Simulation summary

We ran r2SCAN+rVV10 on amorphous 52.7Al2O3–47.3BaO (mol%) (remark: a learned potential made the glass) and found that its volumetric mass density is 3.895 g/cm3, its elastic modulus (E) is 72.232 GPa, its mean coordination of the cations is 5.019, its mean nearest-neighbour bond distance is 2.225 Å and its ΔE_form is -3.256 eV per atom.
When ordered Hg0.4Cd0.6S0.6Te0.4 (space group R3m) is calculated with SCAN0, the calculated band-gap energy is 0.57 eV.
When ordered Ta0.5Nb0.5Pd3 (space group Pmm2) is calculated with DFT (r2SCAN), the Ta 5d orbital occupancy per atom is 3.7, the occupied Ta 5d band center relative to the Fermi level is -3.13 eV, the Nb 4d orbital occupancy per atom is 4.0, the occupied Nb 4d band center relative to the Fermi level is -2.94 eV, the Pd 4d orbital occupancy per atom is 9.2 and the occupied Pd 4d band center relative to the Fermi level is -3.54 eV.
When Mn3Co8Si5(211) (space group Pm-3m) is calculated with DFT (r2SCAN), the surface energy σ is 2.55 J/m².
When PdMn3B2 (space group Fmm2) is calculated with DFT-PBEsol, the formation energy is -0.21 eV per atom.
We ran DFT-PBEsol on SbB3N4 (space group P-4m2) and found that its density of states N(E) averaged over approximately EF ± 0.2 eV is 0.179 states/eV per atom.
When PbSc2O4(100) (space group Pnma) is calculated with DFT (r2SCAN), the surface ionisation energy is 4.97 eV.
We ran PBE0 on La on the Hf site in ordered Hf0.5Zr0.5O2 (space group Pc) (alloy in an ordered configuration) (remark: the host may rearrange around La_Hf(+1)) and found that its (1+/0) thermodynamic transition level above the valence band edge is 0.98 eV.
We ran r2SCAN shifted to the HSE06 gap on CaCuF4 (space group I4/mcm) and found that its photon energy at which the direct absorption coefficient reaches 1 μm⁻¹ is 5.92 eV, its calculated absorption onset relative to the band gap is 0.30 eV, its photon energy at which the direct absorption coefficient reaches 10 μm⁻¹ is 5.95 eV, its direct-transition absorption coefficient α(589 nm) is 0.00 per μm and its ideal solar cell efficiency η (thickness L = 0.5 μm, direct absorption) is 0.0 %.
When Ba5Ge3 (space group P4/ncc) is calculated with DFT-PBEsol, the average volume per atom is 36.1 A^3/atom. Experimentally, Ba5Ge3 (P4/ncc) has a volume of 37.54 Å³/atom (298 K, diffraction).
We ran r2SCAN+rVV10 on As2TeSe2 (space group C2/m) and found that its shear modulus is 18.2 GPa, its elastic modulus (E) is 44.5 GPa, its Poisson ratio is 0.22, its ρ_calc is 5.55 g/cm3, its bulk modulus (K) is 23.1 GPa and its universal anisotropy factor AU is 2.0.
We ran r2SCAN with HSE06 band edges on a film of Mo2B on ZnSe(001) (remark: this method failed its lab check) and found that its electron Schottky barrier is 1.76 eV and its hole Schottky barrier is 0.53 eV.
We ran DFT (r2SCAN) on TlCu(SeO4)(OH) (space group P21/m) and found that its bulk modulus is 32 GPa.
When La2Mg3Ni2In (space group Cm) is calculated with DFT (r2SCAN), the volume-normalized absorption cross section of a small nanosphere in water (400–700 nm) is 16 μm²/μm³ and the volume-normalized absorption cross section of a small nanosphere in water (700–1350 nm) is 5.2 μm²/μm³.
We ran r2SCAN+rVV10 on Mg2MnCl6 (space group C2/m) (alternating spin-up and spin-down (001) planes) and found that its magnetization M is 0.00 Bohr magnetons per atom.
When CsZn2GaSe4 (space group I222) is calculated with DFT-PBEsol, the CBM effective mass is 0.25 m_e.
We ran DFT (r2SCAN) on NaBa2OsO6 (space group Fm-3m) and found that its NN Os–O separation is 1.88 Å, its NN Na–O separation is 2.26 Å and its NN Ba–O separation is 2.93 Å.
When La3YSb2 (space group Immm) is calculated with r2SCAN+rVV10, the electric field gradient Vzz at Y is -7.18 ×10²¹ V/m², the ηQ(Y) is 0.74, the electric field gradient Vzz at Sb is -2.32 ×10²¹ V/m², the ηQ(Sb) is 0.02, the Sb quadrupolar coupling magnitude is 30.4 MHz and the highest nuclear quadrupole resonance frequency of antimony is 9.12 MHz.
When Os2Si (space group Cmcm) is calculated with DFT (r2SCAN), the average volume per atom is 13.4 A^3/atom.
When Cs2AgCoI4Cl2 (space group C2/m) is calculated with DFT (LDA), the calculated band-gap energy is 0.43 eV.
We ran DFT (r2SCAN) on Li6MnS4 (space group P4_2/nmc) and found that its Curie–Weiss temperature is -10 K.
We ran r2SCAN+rVV10 shifted to the HSE06 gap on BaYCuTe2S (space group Cmcm) and found that its calculated absorption onset relative to the band gap is 0.65 eV, its photon energy at which the direct absorption coefficient reaches 10 μm⁻¹ is 2.94 eV, its direct-transition absorption coefficient α(589 nm) is 1.5 per μm and its ideal solar cell efficiency η (thickness L = 0.5 μm, direct absorption) is 14.1 %.
We ran DFT (r2SCAN) on MnNiRhIn (space group F-43m) and found that its average volume per atom is 14.6 A^3/atom.
When Sr2Rh2Zn (space group Immm) is calculated with DFT (r2SCAN), the bulk modulus is 67 GPa.